First-principles data

Compound & Space group & System & expt. & Functional & Remark & Result \\
\hline
Si$_3$H & R-3m, #166 & - & - & r²SCAN+rVV10 & - & hole mass (in the ab plane) 0.34 m_e \\
NpPd$_2$Si$_2$ & I4/mmm, #139 & - & - & r²SCAN & - & electrons per atom (filled shells, Np 6d) 2.4; band centre from the Fermi level (filled shells, Np 6d) -2.93 eV; electrons per atom (filled shells, Np 5f) 4.1; band centre from the Fermi level (filled shells, Np 5f) -0.81 eV; electrons per atom (filled shells, Pd 4d) 9.2; band centre from the Fermi level (filled shells, Pd 4d) -3.79 eV \\
V$_2$MoCo$_9$ & R3m, #160 & - & - & r²SCAN + spin-orbit coupling & - & magnetic anisotropy energy -0.014 meV per magnetic atom; spin magnetisation 0.42 T \\
GdBi2O4Cl & P4/mmm & -3% biaxial strain in the (001) plane & unstrained GdBi2O4Cl (P4/mmm): band gap = 2.34 eV (powder, diffuse reflectance) & HSE & - & theoretical band gap 2.73 eV \\
Ca$_2$NiAgN & P4/mmm, #123 & - & - & r²SCAN & - & interband ε2 (0.5 eV) 32; interband ε2 (0.75 eV) 26; interband ε2 (1 eV) 14; interband ε2 (1.25 eV) 13; interband ε2 (1.5 eV) 13; interband ε2 (2 eV) 12 \\
Nb7S12F & R3 & - & - & r²SCAN+rVV10 & - & volume 18.7 Å³/atom \\
Sn-terminated 211 MAX-structured Zr$_2$SnC(0001)/Cu(001) interface & - & - & - & r²SCAN+rVV10 & - & work of separation 2.64 J/m²; work of adhesion (at most twice the metal's surface energy) 2.64 J/m²; contact angle 72.2 degrees; spacing 2.20 Å \\
InGaZnO$_4$ & P2/m, #10 & vacancy–vacancy defect pair (VO–VIn), an ordered alloy & - & PBE0 & - & transition level above valence band (0/-1) 1.47 eV \\
Be$_2$GaSi$_2$N$_5$ & C222$_1$, #20 & - & - & HSE & - & theoretical band gap 4.75 eV \\
La$_3$CuGeS$_7$ & P6$_3$, #173 & Cu-on-La antisite defect (CuLa) & - & r²SCAN with HSE06 band edges & - & unpaired electrons (charge 0) 0.00; unpaired electrons (charge -1) 1; unpaired electrons (charge -2) 0.00 \\
ScMn$_6$Al$_2$Ge$_4$ & P-6m2, #187 & no spin & - & GGA-PBEsol & - & theoretical band gap 0.00 eV \\
KTbGeS4 & P21 & - & - & r²SCAN+rVV10 shifted to the HSE06 gap & - & refractive index at 589 nm (nearly perpendicular to the ab plane) 2.24; refractive index at 589 nm (along b) 2.30; refractive index at 589 nm (at 4° from a) 2.36 \\
MnCo4Ge6 & I-42m & - & - & r²SCAN & metallic, and in good metals electrons carry most of the heat & electronic thermal conductivity by Wiedemann Franz at 300 K (PBEsol) 14 W/(m K); bulk over shear modulus 2.01; longitudinal sound speed 5.64 km/s; transverse sound speed 3.09 km/s; mean sound speed 3.44 km/s; Debye temperature 421 K; minimum lattice thermal conductivity 1.1 W/(m K) \\
Li$_2$GaAlSe$_4$ & I-4, #82 & at 600 K & - & r²SCAN & - & frequency below which heat is carried in 100 nm grains (50%) 50 cm-1; frequency below which heat is carried in 100 nm grains (90%) 106 cm-1 \\
Ba8Sb5Br & I-4 & - & - & r²SCAN+rVV10 & - & electrons per atom (filled shells, Ba 5p) 6.0; band centre from the valence band top (filled shells, Ba 5p) -13.53 eV; electrons per atom (filled shells, Sb 5s) 1.8; band centre from the valence band top (filled shells, Sb 5s) -7.72 eV; electrons per atom (filled shells, Sb 5p) 5.0; band centre from the valence band top (filled shells, Sb 5p) -0.93 eV \\
KHS$_3$ & P2$_1$, #4 & - & - & r²SCAN & - & formation energy -0.52 eV/atom \\
Ca6MoO8 & I4/mmm & - & - & r²SCAN+U & - & electron mass (in the ab plane) 2.0 m_e \\
CsRbCd$_2$SbBi & Pmm2, #25 & 1 + 1 superlattice & - & r²SCAN & - & density 5.788 g/cm³; mean distance to the nearest neighbour 3.264 Å; lattice constant a 7.064 Å; lattice constant b 7.066 Å; lattice constant c 8.897 Å; mean distance from Rb to its 9 nearest neighbours 3.849 Å \\
LiYPdSi & F-43m, #216 & - & - & GGA-PBEsol & - & lowest optical phonon at the zone centre (negative if imaginary) 160.1 cm⁻¹ \\
CaNiO3 & P63/mmc & - & - & r²SCAN+U & - & nearest neighbours (Ni–O) 1.85 Å; nearest neighbours (Ca–O) 2.58 Å \\
(1 0 2)-oriented Cu$_2$AuAsTe$_4$ surface & I-42m, #121 & - & - & r²SCAN+rVV10 & - & surface energy 0.38 J/m2 \\
BiPuCl$_6$ & R-3, #148 & - & - & r²SCAN+rVV10 & - & theoretical least direct gap 1.02 eV; theoretical band gap with spin-orbit coupling 0.74 eV \\
InAsS$_3$ & Pnma, #62 & S-on-As antisite defect (SAs) & - & r²SCAN+rVV10 with HSE06 band edges & - & transition level above valence band (+1/0) 0.71 eV; transition level below conduction band (+1/0) 0.95 eV; transition level above valence band (0/-1) 0.81 eV; transition level below conduction band (0/-1) 0.85 eV \\
monoclinic HfO2 & P21/c & F on O's site, site 4e at 0.43 0.17 0.66, in the growth that favours it most & - & r²SCAN with HSE06 band edges & - & formation energy with Fermi level in mid gap -1.51 eV \\